NdInOSe2 (P4/nmm), at 1.5 GPa by BEEF-vdW => density of states within about 0.2 eV of the Fermi energy 0.913 states/eV per atom, degree of spin polarisation around E$_{F}$ 98.90 %, largest local spin magnetic moment μ$_{spin}$ 2.923 Bohr magnetons
ScZrRuRh (F-43m) by WC => density of states within about 0.2 eV of the Fermi energy 0.376 states/eV per atom, mean magnitude of the group velocity on the Fermi surface 3.954 10⁵ m/s
InPdPtSc (No. 216), -1.2% (111) biaxial strain by HSE06 => density of states within about 0.2 eV of the Fermi energy 0.373 states/eV per atom, mean magnitude of the group velocity on the Fermi surface 8.453 10⁵ m/s, elastic strain energy 4.162 meV atom⁻¹, avg. in-plane stress (+ = tension) -3.248 GPa
Pt$_{2}$YBa (No. 123), (110) surface plane, film thickness 7.5 Å by PBEsol (remark: doubtful) => density of states within about 0.2 eV of the Fermi energy 0.567 states/eV per atom
Sc$_{4}$Sb$_{2}$PSe (No. 123), at the lattice parameters of Sc$_{4}$As$_{2}$PSe by HISS => density of states within about 0.2 eV of the Fermi energy 0.185 states/eV per atom, G$_{H}$ 71.92 GPa, E$_{VRH}$ 182.8 GPa, C$_{11}$ 314.8 GPa, C$_{12}$ 39.16 GPa, C$_{13}$ 43.62 GPa
AlLi$_{2}$Ca (No. 194) by HLE17 => density of states within about 0.2 eV of the Fermi energy 0.586 states/eV per atom
Co2FeAl (Fm-3m), +2.4% biaxial strain in the (110) plane by PBEsol => density of states within about 0.2 eV of the Fermi energy 0.278 states/eV per atom, mean magnitude of the group velocity on the Fermi surface 6.033 10⁵ m/s, degree of spin polarisation around E$_{F}$ 55.71 %, largest local spin magnetic moment μ$_{spin}$ 2.721 Bohr magnetons, MAE (positive for easy axis) -0.018 meV atom⁻¹, uniaxial magnetocrystalline anisotropy constant K$_{u}$ (positive for easy axis) -0.256 MJ/m³ [lab value: CoFe0.5Al0.5 (Pm-3m): ordered moment 2.68 μB (film, 10 nm, for Fe, 300 K, XMCD sum rules)]
Ga$_{2}$MoTi$_{3}$ (No. 65) by PBEsol => density of states within about 0.2 eV of the Fermi energy 0.429 states/eV per atom, G$_{H}$ 69.57 GPa, E$_{VRH}$ 180.9 GPa, polycrystalline Poisson's ratio ν (Hill average) 0.300, v$_{L}$ (polycrystal) 5.949 km/s, speed of sound (shear waves, polycrystal) 3.179 km/s
CoGaGe, (110) film, about 10 Å thick (on the ordered crystal's own axes), with Ni for the outermost Co by PBEsol => density of states within about 0.2 eV of the Fermi energy 0.628 states/eV per atom
MgIrGe (P4/nmm), (001) surface, 12.3 Å film by r²SCAN => density of states within about 0.2 eV of the Fermi energy 0.419 states/eV per atom
Ti$_{3}$Se (No. 167) by LDA => density of states within about 0.2 eV of the Fermi energy 1.301 states/eV per atom, C$_{11}$ 171.1 GPa, C$_{12}$ 115.3 GPa, C$_{13}$ 97.07 GPa, C$_{33}$ 140.9 GPa, C$_{44}$ 0.60 GPa
SnCoMn$_{2}$ (No. 216) by HSE06 => density of states within about 0.2 eV of the Fermi energy 0.317 states/eV per atom